Calculated properties

CaLaH₅ (space group I4₁md, tetragonal) was studied in DFT-HSE06, where its calculated smallest valence-to-conduction band separation at the same k-point equals 1.65 eV and its calculated band gap including spin-orbit coupling equals 1.65 eV.

herderite (CaBe(PO₄)F) was studied in DFT-r2SCAN, where its calculated smallest valence-to-conduction band separation at the same k-point equals 7.10 eV.

SrCuO₂(O₂) (space group P-1, triclinic) was studied in DFT-HSE06, where its calculated smallest valence-to-conduction band separation at the same k-point equals 2.84 eV.

Within HSE06+D3, HfGe2N4 (space group R-3m) is found to have a calculated smallest valence-to-conduction band separation at the same k-point of 2.66 eV, a crystallographic density D_x of 7.82 g/cc and a decomposition energy ΔE_d (compound minus competing phases) of 74 meV/atom.

Y₂SeS₂ (space group Immm, orthorhombic) was studied in DFT-HSE06, where its calculated smallest valence-to-conduction band separation at the same k-point equals 3.11 eV and its calculated band gap including spin-orbit coupling equals 2.67 eV.

Y₂AgNiO₅ (space group Immm, orthorhombic) was studied in r2SCAN+U, where its calculated smallest valence-to-conduction band separation at the same k-point equals 0.59 eV.

Within r2SCAN+rVV10, HoPaS4 (space group P2/m) (remark: 4f levels left out) is found to have a calculated smallest valence-to-conduction band separation at the same k-point of 1.69 eV, a calculated band gap including spin-orbit coupling of 1.41 eV and a calculated E_g^dir (with SOC) of 1.49 eV.

GaGe₂SbTe₆ (space group P312, trigonal) was studied in DFT-HSE06, where its calculated smallest valence-to-conduction band separation at the same k-point equals 1.03 eV.

Sr₂MnO₃F (space group P4/nmm, tetragonal) was studied in DFT-HSE06, where its calculated smallest valence-to-conduction band separation at the same k-point equals 2.95 eV.

Within DFT-HSE06, Ba₂BiNbO₆ (space group R-3, rhombohedral) is found to have a calculated smallest valence-to-conduction band separation at the same k-point of 3.20 eV, a crystallographic density D_x of 7.14 g/cc and a decomposition energy ΔE_d (compound minus competing phases) of 39 meV/atom. In experiments on Ba2BiNbO6 (double perovskite, R-3), the smallest direct gap is 3.24 eV (film, UV-vis transmission and reflection).

Within DFT-HSE06, Cs₅(AsO₄)F₂ (space group Amm2, orthorhombic) is found to have a calculated smallest valence-to-conduction band separation at the same k-point of 5.00 eV and a calculated band gap including spin-orbit coupling of 5.00 eV.

Within DFT-HSE06, Cs₃NiCl₅ (space group P-1, triclinic) is found to have a calculated smallest valence-to-conduction band separation at the same k-point of 3.83 eV.